Formula, Symmetry, System, Theory, Remark, Result, measured
InAl4S7, Pmn21, at 300 K, r²SCAN, -, lattice component of thermal conductivity (κl) 3.2 W/m-K; lattice contribution to thermal conductivity in the isotopically pure limit 3.3 W/m-K; phonon thermal conductivity κph in grains of size 100 nm 1.9 W/m-K; thermal diffusivity of the lattice 2.2 mm²/s; isochoric heat capacity per unit volume 1.46 MJ/(m³ K); heat-capacity-weighted mean anharmonic linewidth relative to frequency (%) 1.3, -
tetragonal AlTa2W, P4/mmm, -, r²SCAN+SOC, -, formation energy from the elements -0.2 eV per atom, -
trigonal molybdenum sulfide selenide, P-3m1, -, GW (G₀W₀@r²SCAN), -, calculated E_gap 1.2 eV, "MoSeS (Janus 1H monolayer, P3m1): optical gap = 1.75 eV (monolayer, 77 K, photoluminescence)"
Sr2MnZrS5, Cmc21, -, HSE06, -, calculated E_gap 1.7 eV, -
Na5UO2(HSO4)(SO4)3·H2O, P-1, -, HSE06, -, calculated direct gap Eg^dir 3.91 eV; calculated SOC-corrected band gap 3.69 eV; calculated SOC-corrected minimum direct gap 3.69 eV, -
CaSi2O5, P-1, "C on O's site, site 2i at 0.07 0.2 0.39, in the growth that favours it most", r²SCAN with HSE06 band edges, further charges may be stable, "formation energy (charge +4, Fermi level at VBM) -4.25 eV; formation energy (charge +3, Fermi level at VBM) -2.90 eV; formation energy (charge +1, Fermi level at VBM) 1.98 eV; formation energy (charge 0, Fermi level at VBM) 4.22 eV; formation energy (charge -1, Fermi level at VBM) 7.71 eV", -
triclinic AuN2Ta, P-1, -, HSE06, -, calculated E_gap 1.2 eV, -
TiAg3, Fm-3m, -, PBEsol+DMFT, -, largest long-lived d-shell local moment in the paramagnetic state 0.563 μ_B; max. instantaneous d moment 1.808 μ_B; quasiparticle mass renormalization 1.408, -
rhombohedral BiIn4S8Sn, R3m, -, r²SCAN+rVV10, -, avg. Bader charge (Bi) 1.39 e; avg. Bader charge (In) 1.33 e; avg. Bader charge (Sn) 1.05 e; avg. Bader charge (S) -0.97 e, -
rhombohedral ordered Mg0.5Zn0.5Se, R-3m, ε_biax = -2% in the (0001) plane, r²SCAN, -, strain energy 8.060 meV/atom; ⟨σ∥⟩ (tension positive) -3.349 GPa, -
rutile germanium dioxide, P42/mnm, F_{O}-V_{O}, HSE06, -, M_tot (q = +3) 0 μ_B; M_tot (q = +1) 0 μ_B; M_tot (q = 0) 1 μ_B, -
monoclinic tin(II) phenylphosphonate, Cc, -, r²SCAN+rVV10, without LO-TO splitting, top zone-centre optical mode 3185 1/cm, -
tetragonal Nb3Ni2, I4/mmm, -, r²SCAN, -, electric field gradient Vzz at Ni -2.38 ×10²¹ V/m²; EFG asymmetry parameter η at the Ni site 0.00; Ni NQCC (absolute value) 9.32 MHz; highest-frequency Ni NQR line 4.66 MHz, -
HgTe5, P3221, -, r²SCAN+rVV10, -, mass density 6.97 g cm⁻³; E_hull (compound itself excluded from the hull) 11 meV/atom; cohesive energy per atom 2.23 eV per atom, -
monoclinic Ag4AuSn, C2, -, rev-vdW-DF2, -, density of electronic states g(E) within roughly 0.4 eV on either side of the Fermi level 0.270 states/eV per atom, -
triclinic BBa3Br3O3, P-1, -, r²SCAN+rVV10, -, calculated direct gap Eg^dir 4.57 eV, -
triclinic C12H17NO3, P-1, -, r²SCAN+rVV10, -, calculated direct gap Eg^dir 4.78 eV, -
orthorhombic Ag2Br6Th, Pnnm, -, r²SCAN+rVV10, -, avg. Bader charge (Ag) 0.53 e; avg. Bader charge (Th) 2.45 e; avg. Bader charge (Br) -0.59 e, -
MoPd2Au2, P-3m1, -, r²SCAN, -, imaginary part of the interband dielectric function at 3 eV 16; imaginary part of the interband dielectric function at 5 eV 6.5, -
trigonal ordered Mg0.2Zn0.8O, P3m1, -, r²SCAN with spin–orbit coupling, -, "σa/τ (undoped, 900 K) 0.0010 ×10¹⁸ per Ω m s", -
Y2ZrInN, P4/mmm, -, r²SCAN, -, reflectivity at 450 nm 53 %; reflectivity at 550 nm 52 %; reflectivity at 633 nm 51 %; reflectivity at 650 nm 51 %, -
YCuS2, P2/m, -, r²SCAN, -, average phonon frequency of the Y atoms 150 1/cm; average phonon frequency of the Cu atoms 108 1/cm; average phonon frequency of the S atoms 248 1/cm, -
monoclinic HfN6Ta3, P21/m, -, r²SCAN, -, absorptive part ε2 of the interband dielectric function averaged from 800 to 2500 nm 9.9, -
tetragonal CMn2NiZn, P4/mmm, -, GGA-PBEsol, -, density of electronic states g(E) within roughly 0.2 eV on either side of the Fermi level 0.720 states/eV per atom; near-EF spin polarization -55.65 %; Hill shear modulus 55.17 GPa; VRH Young's modulus 152.2 GPa; C11 350.8 GPa; C12 191.3 GPa, -
Nb3GeC, Cmcm, -, r²SCAN, -, ρλ product along the least favorable axis 27.9 ×10⁻¹⁶ Ω m², -
monoclinic MnNiO6Sc2, P21/c, "gap: own, wavelength: 413, thickness: 200", r²SCAN+U, -, calculated absorption onset offset E_onset − Eg 0.19 eV; 413 nm refractive index 2.48; refractive-index anisotropy at 413 nm 0.347, -
orthorhombic AuO4Te, Cmmm, -, r²SCAN+rVV10, -, reflectivity at 450 nm 16 %; reflectivity at 550 nm 18 %; reflectivity at 633 nm 21 %; reflectivity at 650 nm 22 %, -
orthorhombic NTi4, Cmmm, (201) surface plane, "PET-MAD, on structures that it relaxed and DFT didn't", "on (201), with the saddle 0.86 eV below the gas", "Ea(H2O(g) dissociative adsorption, MLIP//MLIP) 0.00 eV", -
monoclinic La3RhZn, C2/m, -, r²SCAN, -, real part of the relative permittivity at 633 nm -5.8; ε2 at 633 nm 20, -
orthorhombic Ca4MgN6Si2, Fddd, "Al_{Mg}, growth conditions most conducive to defect formation", r²SCAN with HSE06 band edges, -, "formation energy (charge +1, Fermi level at VBM) -0.93 eV", -
monoclinic gallium(III) selenide, -, ε_biax = +1.5% in the (010) plane, PBEsol+D3, -, average volume per atom 25 A^3/atom, unstrained Ga2Se3 (Cc): volume = 24.56 Å³/atom (diffraction)
orthorhombic Cs2MgS4Ti, Fddd, -, r²SCAN+rVV10, -, electric field gradient Vzz at Cs 7.14 ×10²¹ V/m²; EFG asymmetry parameter η at the Cs site 0.64; Cs NQCC (absolute value) 0.592 MHz; highest-frequency Cs NQR line 0.121 MHz; electric field gradient Vzz at Mg -1.37 ×10²¹ V/m²; EFG asymmetry parameter η at the Mg site 0.26, -